Simulation summary

[r²SCAN] ZnBe4Te5 (space group I-4): energy of formation = -0.48 eV per atom
[r²SCAN] Ga2Ti5O3 (gallium titanium oxide) (space group R3m): energy of formation = -1.67 eV per atom
[r²SCAN] FeSnZr (space group I4/mcm), substitutionally disordered alloy (remark: The cell didn't keep the structure that is given, since it was strained by 4%, so its values are those of a distorted form): energy of formation = -0.13 eV per atom
[HSE06] HfNb2N (hafnium niobium nitride) (space group P4/nmm): energy of formation = -0.85 eV per atom
[r²SCAN] ZrNi5P (zirconium nickel phosphide) (space group P4/mmm): energy of formation = -0.46 eV per atom
[r²SCAN] Y2TiIr4Ga3 intermetallic (space group P-4m2): energy of formation = -0.84 eV per atom
[HSE06] Sc2Co intermetallic (space group I4/mcm): energy of formation = -0.10 eV per atom [experiment: formation enthalpy = -80.2 kJ/mol (by direct synthesis calorimetry)]
[r2SCAN+rVV10] MgCd2ZnTe4 (space group I-4): energy of formation = -0.64 eV per atom
[PBEsol] Sr2Al2O5 (space group Ima2): energy of formation = -3.03 eV per atom
[r²SCAN] Ti3Ga2N2 (titanium gallium nitride) (space group P-3m1): energy of formation = -1.30 eV per atom
[r²SCAN] HgCr(SeO4)2 (space group C2/m): energy of formation = -0.91 eV per atom
[HSE06] Fe2Pd intermetallic (space group Cmmm): energy of formation = -0.24 eV per atom